Formula & Symmetry & Case & Functional & Remark & Formation energy [eV per atom] & lab value \\
\hline
BeK$_{2}$S$_{2}$ & Ibam, #72 & - & r²SCAN & - & -1.34 & - \\
monoclinic nickel diphosphide & C2/c, #15 & - & revTPSS & - & -0.32 & formation enthalpy = -129 kJ/mol, or -0.4457 eV/atom (powder, thermochemical tables) \\
Al$_{2}$Fe & Fd$\bar{3}$m, #227 & - & r²SCAN & - & -0.18 & Al2Fe (P-1): formation enthalpy = -81.46 kJ/mol (298 K) \\
c-zirconium(IV) nitride & - & - & r²SCAN & - & -1.74 & - \\
Bi2Sb2Se3Te3 & P2/m & - & HSE06+D3(BJ) & doubtful: it includes the strain energy of another functional's geometry & -0.23 & - \\
MnCrB$_{4}$ & Immm, #71 & - & r²SCAN & - & -0.35 & - \\
V2Au3N & P-3m1 & - & PBEsol & - & -0.53 & - \\
LiGaS2 & Amm2 & - & PET-OMat-S (machine-learned potential) & - & -0.91 & - \\
EuSr$_{3}$N$_{2}$I$_{2}$ & P3m1, #156 & - & r²SCAN+rVV10 & - & -1.37 & - \\
SrAg2PbGe & Imm2 & - & r²SCAN+SOC & doubtful: it includes the strain energy of another functional's geometry & -0.27 & - \\
FeLa$_{2}$BaO$_{6}$ & R$\bar{3}$, #148 & - & LDA & doubtful: it includes the strain energy of another functional's geometry & -2.82 & - \\
YAgO2 & P63/mmc & - & r²SCAN & - & -2.48 & - \\
Cd$_{6}$YLa & P4/mmm, #123 & 1/1 superlattice & PBEsol & - & -0.31 & - \\
NbVW2 & F-43m & - & RPA@r²SCAN & - & -0.05 & - \\
Ga$_{3}$Co$_{2}$Ti$_{3}$ & P$\bar{6}$2m, #189 & - & LDA & - & -0.58 & - \\
CaLa3In2 & Pmma & - & r²SCAN & - & -0.53 & - \\